| Crystal | Space group | System | experimental value | Theory | Remark | Volume [A^3/atom] |
|---|---|---|---|---|---|---|
| Mn4PAs3 | Pm | - | - | MACE-MPA-0 (machine-learned potential) | - | 14 |
| Ag8In7TcTe8Se8 | C2 | - | - | r²SCAN+rVV10 | - | 30 |
| Mg6ZrS8 | Cmmm | - | - | HSE06 | - | 19 |
| Ga3AlP3N | Amm2 | - | - | GFN1-xTB (tight binding) | - | 20 |
| potassium lanthanum sulfide | P6_3/mmc | - | KLaS2 (R-3m): volume = 28.79 Å³/atom (300 K, diffraction) | LDA | - | 27 |
| WAg8 | I4/mmm | - | - | r2SCAN | - | 17 |
| KYLuF7 | Amm2 | - | - | MS-PBEl | - | 17 |
| Mn2Te3 | P2_1/m | - | - | r2SCAN | - | 27 |
| D03 Fe3Ga | Fm-3m | - | Fe3Ga (Pm-3m): volume = 12.45 Å³/atom (diffraction) | r²SCAN+D4 | - | 12 |
| ZnRuGa | Cmcm | - | - | MACE-MPA-0 (machine-learned potential) | - | 14 |
| KAt | F-43m | - | - | HSE06 | - | 68 |
| A15 Mo3Ga | Pm-3n | - | volume = 15.05 Å³/atom (2 K, diffraction) | HSE06+D3 | - | 14 |
| YHf2Cu4Si4 | Immm | - | - | r2SCAN | - | 15 |
| Rb3NdTb2S6 | C2/m | - | - | r²SCAN+rVV10 | - | 28 |
| Sc2VMoC4 | P63/mmc | - | - | PBEsol | - | 11 |
| Li2HgSnSeTe3 | Cm | uniaxial [010] strain of +2.4% | - | r2SCAN | - | 31 |
| LiCuAg3Zn4 | Imm2 | - | - | r2SCAN | - | 15 |
| Zr2N2O | I4/mmm | - | - | MACE-MPA-0 (machine-learned potential) | - | 18 |
| Fe5Sn2Si | Cmmm | uniaxial [010] strain of -1.5% | - | r2SCAN | not the ground state; doubtful: it relaxed to a cell whose proportions differ from the given one's by over 8% | 14 |
| Zn3HgSe2Te2 | Amm2 | - | - | r2SCAN | - | 27 |
| HfZrPt | Fmmm | - | - | r2SCAN | - | 20 |
| W2RhPt | Pmm2 | - | - | r2SCAN | - | 15 |
| Sr2TaN3 | C2/c | - | volume = 17.68 Å³/atom (diffraction) | r2SCAN | - | 18 |
| La3Nb2Ge2 | Pbcm | - | - | r2SCAN | - | 26 |